DFT results

Crystal & Symmetry & Method & Result & observed \\
\hline
Al$_2$Te$_6$Zn$_3$ & R3, no. 146 & first-order quasi-harmonic phonons in HSE06 (with r2SCAN's k-mesh correction) & Reuss bulk modulus at 300 K by HSE06 32.2 GPa; mean linear thermal expansion at 300 K by HSE06 9.9 10⁻⁶/K; mean Grüneisen parameter at 300 K by HSE06 0.76; heat capacity at constant pressure at 300 K by HSE06 262 J/(mol K); thermal pressure coefficient at 300 K by HSE06 0.98 MPa/K; volume at 300 K with vibrations by HSE06 30.95 Å³ per atom & - \\
monoclinic wolframite NbO$_4$Sc & - & first-order quasi-harmonic phonons in HSE06 (with r2SCAN's k-mesh correction) & Reuss bulk modulus at 300 K by HSE06 180.4 GPa; mean linear thermal expansion from 300 to 1000 K by HSE06 5.8 10⁻⁶/K; mean linear thermal expansion at 300 K by HSE06 4.5 10⁻⁶/K; mean Grüneisen parameter at 300 K by HSE06 0.92; heat capacity at constant pressure at 300 K by HSE06 112.2 J/(mol K); thermal pressure coefficient at 300 K by HSE06 2.45 MPa/K & - \\
wurtzite AlN & P63mc & first-order quasi-harmonic phonons in HSE06 (with r2SCAN's k-mesh correction) & Reuss bulk modulus at 300 K by HSE06 206.3 GPa; mean linear thermal expansion from 300 to 1000 K by HSE06 4.7 10⁻⁶/K; mean linear thermal expansion at 300 K by HSE06 2.9 10⁻⁶/K; mean Grüneisen parameter at 300 K by HSE06 0.76; heat capacity at constant pressure at 300 K by HSE06 30.0 J/(mol K); thermal pressure coefficient at 300 K by HSE06 1.81 MPa/K & bulk modulus = 207.9 GPa (hexagonal), linear thermal expansion coefficient = 5.7 10⁻⁶/K (hexagonal), heat capacity = 30.6 J/(mol K) (wurtzite, 300 K) \\
LaO$_4$Y & Cm, no. 8 & first-order quasi-harmonic phonons in HSE06 (with r2SCAN's k-mesh correction) & Reuss bulk modulus at 300 K by HSE06 133.1 GPa; mean linear thermal expansion from 300 to 1000 K by HSE06 10.8 10⁻⁶/K; mean linear thermal expansion at 300 K by HSE06 9.7 10⁻⁶/K; mean Grüneisen parameter at 300 K by HSE06 1.66; heat capacity at constant pressure at 300 K by HSE06 123.6 J/(mol K); thermal pressure coefficient at 300 K by HSE06 3.95 MPa/K & - \\
columbite O$_2$Ti & - & first-order quasi-harmonic phonons in HSE06 (with r2SCAN's k-mesh correction) & Reuss bulk modulus at 300 K by HSE06 228.1 GPa; mean linear thermal expansion from 300 to 1000 K by HSE06 8.1 10⁻⁶/K; mean linear thermal expansion at 300 K by HSE06 6.7 10⁻⁶/K; mean Grüneisen parameter at 300 K by HSE06 1.54; heat capacity at constant pressure at 300 K by HSE06 55.8 J/(mol K); thermal pressure coefficient at 300 K by HSE06 4.62 MPa/K & bulk modulus = 206 GPa (quasi-hydrostatic compression in a laser-heated diamond anvil cell); O2Ti (phase not stated): linear thermal expansion coefficient = 9.4 10⁻⁶/K (ceramic); O2Ti (rutile, P42/mnm): Grüneisen parameter = 1.28, heat capacity = 55 J/(mol K) (298.15 K) \\
Mg$_4$N$_{12}$P$_6$Te & P6$_3$mc, no. 186 & first-order quasi-harmonic phonons in HSE06 (with r2SCAN's k-mesh correction) & Reuss bulk modulus at 300 K by HSE06 149.5 GPa; mean linear thermal expansion from 300 to 1000 K by HSE06 3.1 10⁻⁶/K; mean linear thermal expansion at 300 K by HSE06 1.5 10⁻⁶/K; mean Grüneisen parameter at 300 K by HSE06 0.39; heat capacity at constant pressure at 300 K by HSE06 347 J/(mol K); thermal pressure coefficient at 300 K by HSE06 0.69 MPa/K & - \\
AlDyO$_3$ perovskite & - & first-order quasi-harmonic phonons in HSE06 (with r2SCAN's k-mesh correction) & Reuss bulk modulus at 300 K by HSE06 203.2 GPa; mean linear thermal expansion from 300 to 1000 K by HSE06 8.7 10⁻⁶/K; mean linear thermal expansion at 300 K by HSE06 7.0 10⁻⁶/K; mean Grüneisen parameter at 300 K by HSE06 1.46; heat capacity at constant pressure at 300 K by HSE06 92.0 J/(mol K); thermal pressure coefficient at 300 K by HSE06 4.32 MPa/K & - \\
perovskite LaO$_3$Y & - & first-order quasi-harmonic phonons in HSE06 (with r2SCAN's k-mesh correction) & Reuss bulk modulus at 300 K by HSE06 136.8 GPa; mean linear thermal expansion from 300 to 1000 K by HSE06 8.2 10⁻⁶/K; mean linear thermal expansion at 300 K by HSE06 7.2 10⁻⁶/K; mean Grüneisen parameter at 300 K by HSE06 1.32; heat capacity at constant pressure at 300 K by HSE06 106.0 J/(mol K); thermal pressure coefficient at 300 K by HSE06 3.01 MPa/K & LaO3Y (Pnma): linear thermal expansion coefficient = 11.1 10⁻⁶/K (doped with 10 mol% Sr, dry air, dilatometry) \\
Al$_2$GaN$_3$ & Cm, no. 8 & first-order quasi-harmonic phonons in HSE06 (with r2SCAN's k-mesh correction) & Reuss bulk modulus at 300 K by HSE06 202.6 GPa; mean linear thermal expansion from 300 to 1000 K by HSE06 4.9 10⁻⁶/K; mean linear thermal expansion at 300 K by HSE06 3.2 10⁻⁶/K; mean Grüneisen parameter at 300 K by HSE06 0.79; heat capacity at constant pressure at 300 K by HSE06 95.4 J/(mol K); thermal pressure coefficient at 300 K by HSE06 1.93 MPa/K & - \\
defect chalcopyrite ZnGa2S4 & I-4 & first-order quasi-harmonic phonons in HSE06 (with r2SCAN's k-mesh correction) & Reuss bulk modulus at 300 K by HSE06 46.2 GPa; mean linear thermal expansion from 300 to 1000 K by HSE06 8.7 10⁻⁶/K; mean linear thermal expansion at 300 K by HSE06 7.8 10⁻⁶/K; mean Grüneisen parameter at 300 K by HSE06 0.64; heat capacity at constant pressure at 300 K by HSE06 156.1 J/(mol K); thermal pressure coefficient at 300 K by HSE06 1.10 MPa/K & ZnGa2S4 (phase not stated): heat capacity = 164.6 J/(mol K) (300 K, smoothed values) \\
BaY4Ge3Si2O17 & P-1 & first-order quasi-harmonic phonons in HSE06 (with r2SCAN's k-mesh correction) & Reuss bulk modulus at 300 K by HSE06 102.7 GPa; mean linear thermal expansion from 300 to 1000 K by HSE06 4.9 10⁻⁶/K; mean linear thermal expansion at 300 K by HSE06 3.7 10⁻⁶/K; mean Grüneisen parameter at 300 K by HSE06 0.54; heat capacity at constant pressure at 300 K by HSE06 491 J/(mol K); thermal pressure coefficient at 300 K by HSE06 1.15 MPa/K & - \\
HfTe$_4$ & P4/mcc, no. 124 & first-order quasi-harmonic phonons in HSE06 (with r2SCAN's k-mesh correction) & Reuss bulk modulus at 300 K by HSE06 28.9 GPa; mean linear thermal expansion from 300 to 1000 K by HSE06 11.7 10⁻⁶/K; mean linear thermal expansion at 300 K by HSE06 11.8 10⁻⁶/K; mean Grüneisen parameter at 300 K by HSE06 0.83; heat capacity at constant pressure at 300 K by HSE06 123.0 J/(mol K); thermal pressure coefficient at 300 K by HSE06 1.05 MPa/K & - \\
Br$_2$Yb & Pnnm, no. 58 & first-order quasi-harmonic phonons in HSE06 (with r2SCAN's k-mesh correction) & Reuss bulk modulus at 300 K by HSE06 16.0 GPa; mean linear thermal expansion at 300 K by HSE06 23.3 10⁻⁶/K; mean Grüneisen parameter at 300 K by HSE06 1.03; heat capacity at constant pressure at 300 K by HSE06 75.3 J/(mol K); thermal pressure coefficient at 300 K by HSE06 1.21 MPa/K; volume at 300 K with vibrations by HSE06 35.39 Å³ per atom & volume = 33.46 Å³/atom (diffraction) \\
double perovskite AlCa$_2$O$_6$Ta & - & first-order quasi-harmonic phonons in HSE06 (with r2SCAN's k-mesh correction) & Reuss bulk modulus at 300 K by HSE06 182.5 GPa; mean linear thermal expansion from 300 to 1000 K by HSE06 10.0 10⁻⁶/K; mean linear thermal expansion at 300 K by HSE06 8.5 10⁻⁶/K; mean Grüneisen parameter at 300 K by HSE06 1.67; heat capacity at constant pressure at 300 K by HSE06 192 J/(mol K); thermal pressure coefficient at 300 K by HSE06 4.72 MPa/K & - \\